Simulation summary

[r²SCAN] Ag3CsF12Na4 (Im-3): shortest Ag–F bond length = 2.03 Å, shortest Na–F bond length = 2.28 Å, shortest Cs–F bond length = 3.08 Å
[r²SCAN] Pd2Cu2Au7 (Immm): unscreened intraband plasma energy = 6.15 eV, lowest principal unscreened plasma frequency = 5.38 eV, localized surface plasmon resonance quality factor −ε1/ε2 at 633 nm = 0.48, fraction of incident sunlight absorbed by an opaque specimen = 32 %, visible light transmittance of a 10 nm film = 32 %, spectral width of the indefinite-permittivity range = 0.00 eV
[HSE] CsCu2H3O10S2 (C2/m) (remark: doubtful: the k-points may have missed a band edge, or a crossing of bands): calculated smallest direct gap = 0.178 eV
[r²SCAN+rVV10] RbHgCl3 (Pnma): atomic volume = 31.9 Å^3/atom
[r²SCAN+U] Fe6GeO8 (R-3): ΔEf = -1.55 eV/atom
[r²SCAN] CaPt2Y2 (P4/mbm): ΔEf = -1.05 eV/atom
[r²SCAN + SOC] cinnabar (mercury sulfide) (P3_221): intrinsic Seebeck coefficient along the a axis at 900 K = -388 μV K⁻¹, intrinsic c-axis thermopower at 900 K = -833 μV K⁻¹
[CHGNet 0.3.0 (machine-learned potential)] wurtzite zinc sulfide, (11-20) biaxial strain, ε = +3% (remark: without LO-TO splitting): top zone-centre optical mode = 279 cm⁻¹; vs observed: unstrained ZnS (F-43m): highest zone-centre phonon 277 cm⁻¹ (Raman scattering at room temperature)
[r²SCAN] Ca2Ge3Ir4Ta (P-4m2): unscreened intraband plasma energy = 2.72 eV, lowest principal unscreened plasma frequency = 1.36 eV, lowest plasmon energy = 17.48 eV, localized surface plasmon resonance quality factor −ε1/ε2 at 633 nm = 0.06, fraction of incident sunlight absorbed by an opaque specimen = 51 %, visible light transmittance of a 10 nm film = 33 %
[r²SCAN] LaHfSn3 (P63/mmc): Re(ε) at 633 nm = 5.0, imaginary part of the relative permittivity at 633 nm = 30
[HSE06+D3] C12H4F4Cl2Se2 (P-1), -1.5% axial strain along [010] at fixed cross-section: conduction-band effective mass = 3.31 mₑ
[r²SCAN] Co2La6Mg (Immm): calculated E_gap = 0.00 eV
[r²SCAN] Ho3Mn3Ga2Si (P-62m): highest lattice vibrational frequency = 302 cm⁻¹, ⟨ωph⟩ = 148 cm⁻¹, Debye temperature from the mean phonon frequency = 284 K, largest phonon DOS gap = 54 cm⁻¹, ZPE = 27.6 meV/atom, constant-volume specific heat capacity at 298 K = 0.259 J/(g K)
[r²SCAN+rVV10] C9H14O4S (P-1): calculated direct band gap = 4.27 eV
[r²SCAN] CaIr2TiZr (I-4m2) (remark: metallic, and in good metals electrons carry most of the heat): bulk/shear modulus ratio = 4.08, longitudinal acoustic velocity = 4.39 km s⁻¹, vt = 1.88 km s⁻¹, average speed of sound = 2.13 km s⁻¹, θD = 230 K, minimum lattice thermal conductivity = 0.60 W m-1 K-1
[r²SCAN] EuV2O6 (C2/m): principal EFG component Vzz at the V site = -3.62 ×10²¹ V/m², electric field gradient asymmetry η at the vanadium nucleus = 0.60, magnitude of CQ(V) = 4.55 MHz, highest NQR transition frequency for V = 0.938 MHz
[r²SCAN] Ca4In2Mg3 (P-3m1): imaginary dielectric function ε2 (interband only) at 3 eV = 7.6, imaginary dielectric function ε2 (interband only) at 5 eV = 3.1
[GGA-PBEsol] S6Se2TaW3 (P3m1): density of states N(E) averaged over approximately EF ± 0.4 eV = 0.191 states/eV per atom
[r²SCAN] Bi2S6Ta3 (P6_3/mcm): Bi root mean square displacement (1D RMSD) at 0 K = 0.038 Å, Ta root mean square displacement (1D RMSD) at 0 K = 0.029 Å, S root mean square displacement (1D RMSD) at 0 K = 0.044 Å
[r²SCAN+rVV10] AgBr2 (C2/m): ρλ product along the least favorable axis = 850 ×10⁻¹⁶ Ω m²
[r²SCAN] Co4Sc5Si10 (P4/mbm): bulk elastic modulus = 139 GPa
[r²SCAN] Ag4Au4Mg (I4/mmm): absorption cross section per unit volume of a small sphere in water from 400 to 700 nm = 34 μm²/μm³, absorption cross section per unit volume of a small sphere in water from 700 to 1350 nm = 1.2 μm²/μm³
[r²SCAN+rVV10] Cl8In2Mn3 (P6_3/mmc): ρ = 3.25 g cm⁻³, formation energy ΔEcp relative to the most competing phases = 44 meV/atom, E_coh = 3.44 eV/atom
[r²SCAN] InMo2NaO8 (P-1): average Bader volume of Na = 9.1 Å³, average Bader volume of In = 11.5 Å³, average Bader volume of Mo = 11.2 Å³, average Bader volume of O = 18.0 Å³